Calculated properties

VKFr2F6 (R-3m, rhombohedral) | r2SCAN+U | magnetic moment on the vanadium atom 1.55 μ_B
Y5Sn13 (Immm) | r2SCAN meta-GGA | interband ε2 at 3 eV 16 | interband ε2 at 5 eV 6.7
AlNaSe2 (P-3m1, trigonal) | HSE06 hybrid DFT | average volume per atom 21 Å³ per atom; vs expt.: AlNaSe2 (C2/c): volume 24.88 Å³/atom (diffraction)
TiF4 (P1, triclinic) | r2SCAN+U+rVV10 | shear modulus G 15 GPa | modulus of elasticity in tension 35 GPa
Zn3Ag (Imm2, orthorhombic) | r2SCAN meta-GGA | PDOS(EF) of silver 4d orbitals per eV per atom of Ag 0.030 | PDOS(EF) of zinc 3d orbitals per eV per atom of Zn 0.004
K7TaS6O24 (R-3, rhombohedral) | r2SCAN meta-GGA | frequency-pressure slope of the highest phonon mode 8.7 cm-1/GPa | Grüneisen parameter γi of the highest-wavenumber mode 0.19 | γ_min for phonon modes with ω ≥ 50 cm-1 -0.8 | incompressibility 27 GPa
melilite-type MgSr2Ge2O7, antimony-for-germanium substitution | r2SCAN with HSE06 band edges | no-phonon line energy for hole trapping by the defect in charge state 0 3.42 eV | E_rel (h⁺ capture at q = 0) 1.60 eV | mean phonon energy ħω for hole capture at q = 0 50 meV | lower limit on the Huang–Rhys factor for hole capture by a center of charge 0 31.8 | vertical emission energy for radiative hole capture by the 0 state 1.82 eV
rock salt HoSe | r2SCAN meta-GGA | elastic stiffness constant C11 224 GPa | elastic stiffness constant C12 23.9 GPa | elastic stiffness constant C44 14.8 GPa